Calculated properties

- HfN2Ra (space group P4/nmm): r²SCAN calculated E_g (direct) 1.67 eV
- MgGa2ZrN4 (space group R3m): PBEsol, for one domain at 0 K magnitude of the longitudinal piezoelectric coefficient d_33 along c 1.2 pC/N
- ilmenite-type O3SbTl (space group R-3): r²SCAN+rVV10 magnetization M 0.00 μB/atom
- FKO2Sn (space group P4/mmm): r²SCAN mass density 5.04 g/cc, energy relative to competing phases 173 meV per atom, crystal binding energy relative to isolated atoms 4.25 eV/atom
- B11 CuTi, at 1.5 GPa: PBEsol lattice parameter a 3.067 Å, lattice constant c 5.817 Å, mass density 6.760 g/cc, average nearest-neighbor distance 2.556 Å, minimum distance from Ti to its nearest neighbors 2.596 Å, longest center-to-vertex distance in the Ti coordination polyhedron 3.115 Å [experiment: CuTi (amorphous) at ambient pressure: density = 6.25 g/cm³; CuTi (γ, tetragonal, P4/nmm) at ambient pressure: a = 3.13, c = 5.91 Å (X-ray powder diffraction)]
- O9Pr4Sr3 (space group R3): HSE06 (remark: 4f levels left out) calculated bandgap energy 4.74 eV
- Cu2GdLuSe4 (space group Pc): r²SCAN+rVV10 calculated E_g (direct) 1.21 eV
- double perovskite Ca2FeIrO6: r²SCAN heat of formation -2.08 eV/atom
- SrCoMnThO6 (space group P-1), element: Co: PBEsol+U+V (U and V by linear response) band gap calculated with PBEsol+U+V 1.48 eV
- Li2NaO4V (space group Pmn2_1): r²SCAN+rVV10 mass density 2.77 g/cc, energy relative to competing phases -4 meV per atom, crystal binding energy relative to isolated atoms 5.10 eV/atom
- wurtzite AlSb: r²SCAN V/N 29.4 Å³/atom [experiment: AlSb (F-43m): volume = 28.86 Å³/atom (diffraction)]
- Cl4LiTi (space group I-4m2): r²SCAN+U heat of formation -1.88 eV/atom
- O3PbTi (space group P4mm), +1.5% biaxial strain in the (001) plane: PBEsol (remark: doubtful) shear modulus (VRH average) 31.25 GPa, VRH Young's modulus 84.93 GPa, Poisson's ratio (Voigt–Reuss–Hill average) 0.359 [experiment: unstrained O3PbTi (P4mm): Young's modulus = 81 GPa (298 K); unstrained O3PbTi (tetragonal perovskite, P4mm): Poisson's ratio = 0.2]
- Nb3S6V (space group P6_322): r²SCAN (remark: the magnetic order is undecided) magnetization M 0.00 μB/atom
- NiMoN2 (space group P63/mmc): r²SCAN mass density 8.05 g/cc, crystal binding energy relative to isolated atoms 5.29 eV/atom, N(E_F) 0.122 per eV per atom
- NaO2Y (space group R-3m): PBEsol C33 122.0 GPa, C44 35.10 GPa, Poisson's ratio (Voigt–Reuss–Hill average) 0.239, polycrystalline longitudinal sound velocity 6.112 km/s, shear sound speed (polycrystalline) 3.581 km/s, Debye temperature from elastic constants 494.0 K
- Zr2N2S (space group P-3m1), +2% biaxial strain in the (0001) plane: PBEsol electron band mass 0.45 m₀
- WTi3Si3Ge (space group Pm), Al substituting for Si (next to 4 Ge, 2 Si, 4 Ti and 2 W), 16.7% Al: PBEsol DOS near E_F (about ±0.4 eV) 0.582 states/eV per atom
- rock-salt BaO: PBEsol heat of formation -2.64 eV/atom [experiment: formation enthalpy = -553.5 kJ/mol, or -2.868 eV/atom (NaCl type, 298 K)]
- Tl4Al3Ge3O12Cl (space group P-43n): r²SCAN mean sound velocity (Debye average) 2.47 km/s, maximum sound velocity over all directions 4.68 km/s, minimum sound velocity over all directions 1.95 km/s, acoustic impedance Z (polycrystal) 23.0 MRayl, amorphous limit of the lattice thermal conductivity at 300 K from the Cahill model 0.65 W m⁻¹ K⁻¹
- SrZn2Ge2 (space group I4/mmm): PBEsol, harmonic lowest non-acoustic phonon frequency at Γ using the PBEsol functional (negative values denote imaginary modes) -40 cm^-1, highest Γ-point phonon frequency without LO-TO splitting (PBEsol) 236 cm^-1, minimum phonon wavenumber over wave vectors that double the unit cell (DFT-PBEsol, negative when imaginary) 19 cm^-1, PBEsol minimum phonon frequency ω_min (negative if imaginary, otherwise set to 0) -40 cm^-1, highest phonon frequency calculated with PBEsol 236 cm^-1
- Ag2CdLu2S5 (space group C2/m): r²SCAN magnetization M 0.00 μB/atom
- Fe12P7Sc2 (space group Pm): r²SCAN V/N 12.1 Å³/atom
- Au2InAl2 (space group P63/mmc): r²SCAN mass density 9.45 g/cc, energy relative to competing phases 13 meV per atom, crystal binding energy relative to isolated atoms 3.67 eV/atom, N(E_F) 0.37 per eV per atom